DFT results

When TaPd9Sb2 [P4/mmm] is calculated with DFT (r2SCAN), the E above hull is 52 meV per atom, the cohesive energy (E_coh) is 4.56 eV atom⁻¹, the D(EF) is 0.68 per eV per atom, the unenhanced Sommerfeld coefficient γ is 19.2 mJ/(mol K²), the volumetric mass density is 11.95 g/cm^3 and the ΔHf (incl. SOC) is -0.393 eV atom⁻¹. We ran PBEsol+DMFT on Cu3Au-type Pt3Ti (on the lattice of HfPt3) and found that its electronic specific heat coefficient Cel/T is 2.936 mJ/(mol K²). We ran PBEsol+DMFT on GaMoTa [I4mm, No. 107] and found that its electronic specific heat coefficient Cel/T is 2.733 mJ/(mol K²). When MgSO4 [I41/amd, No. 141] is calculated with PET-OMAD-S (machine-learned potential), the S(298.15 K) is 95.10 J/(mol K). When MgSO4 (orthorhombic) is measured, the standard entropy is 91.6 J/(mol K) (298 K). We ran r²SCAN+rVV10 on Sn3S [Pmm2, No. 25] and found that its E above hull is 107 meV per atom, its cohesive energy (E_coh) is 3.52 eV atom⁻¹, its D(EF) is 0.34 per eV per atom, its unenhanced Sommerfeld coefficient γ is 3.20 mJ/(mol K²), its volumetric mass density is 6.08 g/cm^3 and its ΔHf (incl. SOC) is -0.149 eV atom⁻¹. We ran DFT (r2SCAN) on Pt2Ni8Si [C2/m, No. 12] and found that its E above hull is 45 meV per atom, its cohesive energy (E_coh) is 5.02 eV atom⁻¹, its D(EF) is 0.95 per eV per atom, its unenhanced Sommerfeld coefficient γ is 24.8 mJ/(mol K²), its volumetric mass density is 11.69 g/cm^3 and its ΔHf (incl. SOC) is -0.177 eV atom⁻¹. When Ir4Rh2Fe3 [C2/m, No. 12] is calculated with DFT (r2SCAN), the E above hull is 70 meV per atom, the cohesive energy (E_coh) is 6.02 eV atom⁻¹, the D(EF) is 0.69 per eV per atom, the unenhanced Sommerfeld coefficient γ is 14.76 mJ/(mol K²), the volumetric mass density is 15.61 g/cm^3 and the ΔHf (incl. SOC) is -0.093 eV atom⁻¹. We ran a learned potential, quasi-harmonic to first order, at constant pressure, on a structure that the potential relaxed and DFT didn't on CdCaCs2F6 [Fm-3m, No. 225] and found that its heat capacity at constant pressure at 300 K by a learned potential is 232 J/(mol K). When NdP5 [P21/m, No. 11] is calculated with DFT (r2SCAN), the isochoric heat capacity CV at T = 50 K is 27.6 J/(mol K), the isochoric heat capacity CV at T = 100 K is 64.8 J/(mol K), the isochoric heat capacity CV at T = 200 K is 108.6 J/(mol K), the isochoric heat capacity CV at T = 298 K is 127.2 J/(mol K), the isochoric heat capacity CV at T = 600 K is 143.4 J/(mol K) and the isochoric heat capacity CV at T = 1000 K is 147.6 J/(mol K). When pseudocubic In2CdSe4 is calculated with r²SCAN+rVV10, the phonon entropy Sph(50 K) is 52.5 J/(mol K), the phonon entropy Sph(100 K) is 121.8 J/(mol K), the phonon entropy Sph(200 K) is 222.6 J/(mol K), the phonon entropy Sph(298 K) is 287.7 J/(mol K), the phonon entropy Sph(600 K) is 407.4 J/(mol K) and the phonon entropy Sph(1000 K) is 495.6 J/(mol K). We ran r²SCAN+rVV10, harmonic, at constant volume on Ge3TaSb23Se43 [R3] and found that its isochoric heat capacity at 298 K from r2SCAN harmonic lattice dynamics is 1687 J/(mol K). When Bi2Pd5Se2 [C2/m, No. 12] is calculated with DFT (r2SCAN), the E above hull is 82 meV per atom, the cohesive energy (E_coh) is 3.60 eV atom⁻¹, the D(EF) is 0.39 per eV per atom, the unenhanced Sommerfeld coefficient γ is 8.19 mJ/(mol K²), the volumetric mass density is 9.09 g/cm^3 and the ΔHf (incl. SOC) is -0.219 eV atom⁻¹. We ran DFT (r2SCAN) on UCr2Na3S6 [C2/m, No. 12] and found that its E above hull is 26 meV per atom, its cohesive energy (E_coh) is 4.20 eV atom⁻¹, its D(EF) is 0.08 per eV per atom, its unenhanced Sommerfeld coefficient γ is 2.3 mJ/(mol K²), its volumetric mass density is 4.21 g/cm^3 and its ΔHf (incl. SOC) is -1.412 eV atom⁻¹. We ran r²SCAN, harmonic on In5S7 [C2/m, No. 12] and found that its high-to-low edge ratio of the lowest-lying vibrational band gap at the r2SCAN level (1 if no gap opens) is 1, its zero-point energy EZP from r2SCAN phonons is 31.9 meV per atom and its r2SCAN vibrational entropy at 298 K is 416 J/(mol K). When PdV2AsS4 [P312, No. 149] is calculated with PBEsol+DMFT, the electronic specific heat coefficient Cel/T is 10.936 mJ/(mol K²). We ran r²SCAN+rVV10, harmonic on InZnSbSe [R3m, No. 160] and found that its zero-point energy EZP from r2SCAN phonons is 23.3 meV per atom and its r2SCAN vibrational entropy at 298 K is 169.6 J/(mol K). When InSc4N5 [I4/m, No. 87] is calculated with PET-OMAD-S (machine-learned potential), the lowest zone-center optical phonon frequency (negative if imaginary) is 167.6 1/cm, the coefficient of linear expansion at room temperature averaged over the three principal axes is 8.627 ppm/K, the basal-plane linear expansion coefficient α⊥ at room temperature is 8.611 ppm/K, the CTE ∥ c at room temperature is 8.660 ppm/K, the Gruneisen gamma at room temperature is 1.807 and the Cp(300 K) is 196.8 J/(mol K). When InPt2Mg [Pmm2, No. 25] is calculated with DFT (r2SCAN), the E above hull is 53 meV per atom, the cohesive energy (E_coh) is 4.58 eV atom⁻¹, the D(EF) is 0.25 per eV per atom, the unenhanced Sommerfeld coefficient γ is 2.36 mJ/(mol K²), the volumetric mass density is 13.17 g/cm^3 and the ΔHf (incl. SOC) is -0.673 eV atom⁻¹. When IrZn2 [Pnma] is calculated with DFT (r2SCAN), the E above hull is 36 meV per atom, the cohesive energy (E_coh) is 3.62 eV atom⁻¹, the D(EF) is 0.30 per eV per atom, the unenhanced Sommerfeld coefficient γ is 2.10 mJ/(mol K²), the volumetric mass density is 13.09 g/cm^3 and the ΔHf (incl. SOC) is -0.243 eV atom⁻¹. We ran DFT (PBEsol) on IrAlF6 [R-3, No. 148] and found that its average high-frequency dielectric constant is 2.781, its coefficient of linear expansion at room temperature averaged over the three principal axes is 14.52 ppm/K, its basal-plane linear expansion coefficient α⊥ at room temperature is 18.13 ppm/K, its Gruneisen gamma at room temperature is 0.706, its Cp(300 K) is 156.24 J/(mol K) and its S(298.15 K) is 155.92 J/(mol K). When NaErGeO4 [Pnma] is calculated with DFT (r2SCAN), the phonon entropy Sph(50 K) is 9.8 J/(mol K), the phonon entropy Sph(100 K) is 38.5 J/(mol K), the phonon entropy Sph(200 K) is 98.0 J/(mol K), the phonon entropy Sph(298 K) is 147.0 J/(mol K), the phonon entropy Sph(600 K) is 252.0 J/(mol K) and the phonon entropy Sph(1000 K) is 336.7 J/(mol K). When NiSe2 [P-3m1, No. 164] is calculated with PBEsol+DMFT, the electronic specific heat coefficient Cel/T is 3.435 mJ/(mol K²). Experimentally, NiSe2 (Pa-3) has a Sommerfeld coefficient of 8.49 mJ/(mol K²) (by heat capacity). We ran DFT (r2SCAN) on Au5Mn [P4/mmm, No. 123] and found that its E above hull is 45 meV per atom, its cohesive energy (E_coh) is 3.51 eV atom⁻¹, its D(EF) is 0.31 per eV per atom, its unenhanced Sommerfeld coefficient γ is 4.38 mJ/(mol K²), its volumetric mass density is 16.71 g/cm^3 and its ΔHf (incl. SOC) is -0.123 eV atom⁻¹. When melt-quenched amorphous Sn0.44Zn0.3Si0.14In0.12O1.64 is calculated with r²SCAN+rVV10 (remark: a learned potential made the glass), the S_vib(300 K) is 2.41 k_B per atom and the ZPE is 70.9 meV per atom. We ran DFT (r2SCAN) on BaMgGa2Al [I-4m2] and found that its E above hull is 0.0 meV per atom, its cohesive energy (E_coh) is 3.03 eV atom⁻¹, its D(EF) is 0.34 per eV per atom, its unenhanced Sommerfeld coefficient γ is 4.05 mJ/(mol K²) and its volumetric mass density is 4.56 g/cm^3. When CsCl-type RbF is calculated with r²SCAN, harmonic, at constant volume, the isochoric heat capacity at 298 K from r2SCAN harmonic lattice dynamics is 48.0 J/(mol K). When RbF (Fm-3m) is measured, the heat capacity is 12.6 cal/(mol K) (298 K). We ran DFT (r2SCAN) on Fe9Ti2Hf [R-3m, No. 166] and found that its E above hull is 35 meV per atom, its cohesive energy (E_coh) is 4.95 eV atom⁻¹, its D(EF) is 0.37 per eV per atom, its unenhanced Sommerfeld coefficient γ is 10.6 mJ/(mol K²), its volumetric mass density is 8.03 g/cm^3 and its ΔHf (incl. SOC) is -0.140 eV atom⁻¹. When Mg3Pd2Ga4 [C2/m] is calculated with DFT (r2SCAN), the E above hull is 26 meV per atom, the cohesive energy (E_coh) is 3.18 eV atom⁻¹, the D(EF) is 0.24 per eV per atom, the unenhanced Sommerfeld coefficient γ is 5.13 mJ/(mol K²) and the volumetric mass density is 6.17 g/cm^3. When Al5P2As2Sb [Imm2] is calculated with DFT (PBEsol), the lowest zone-center optical phonon frequency (negative if imaginary) is 57.67 1/cm, the coefficient of linear expansion at room temperature averaged over the three principal axes is 2.744 ppm/K, the Gruneisen gamma at room temperature is 0.383, the Cp(300 K) is 217.4 J/(mol K) and the S(298.15 K) is 271.4 J/(mol K). We ran DFT (PBEsol) on L12 AlCu3 and found that its lowest zone-center optical phonon frequency (negative if imaginary) is 166.3 1/cm, its coefficient of linear expansion at room temperature averaged over the three principal axes is 14.42 ppm/K, its Gruneisen gamma at room temperature is 2.069, its Cp(300 K) is 95.76 J/(mol K) and its S(298.15 K) is 120.44 J/(mol K). In the lab, AlCu3 (phase not stated) shows a heat capacity of 97.24 J/(mol K) (290 to 373 K, mean over 17-100 C). We ran DFT (r2SCAN) on Al6PtY [P4/mmm, No. 123] and found that its E above hull is 58 meV per atom, its cohesive energy (E_coh) is 4.50 eV atom⁻¹, its D(EF) is 0.20 per eV per atom, its unenhanced Sommerfeld coefficient γ is 3.84 mJ/(mol K²), its volumetric mass density is 4.92 g/cm^3 and its ΔHf (incl. SOC) is -0.580 eV atom⁻¹. When AgPdZrMg [F-43m, No. 216] is calculated with DFT (r2SCAN), the E above hull is 51 meV per atom, the cohesive energy (E_coh) is 3.99 eV atom⁻¹, the D(EF) is 0.73 per eV per atom, the unenhanced Sommerfeld coefficient γ is 6.88 mJ/(mol K²) and the volumetric mass density is 7.56 g/cm^3.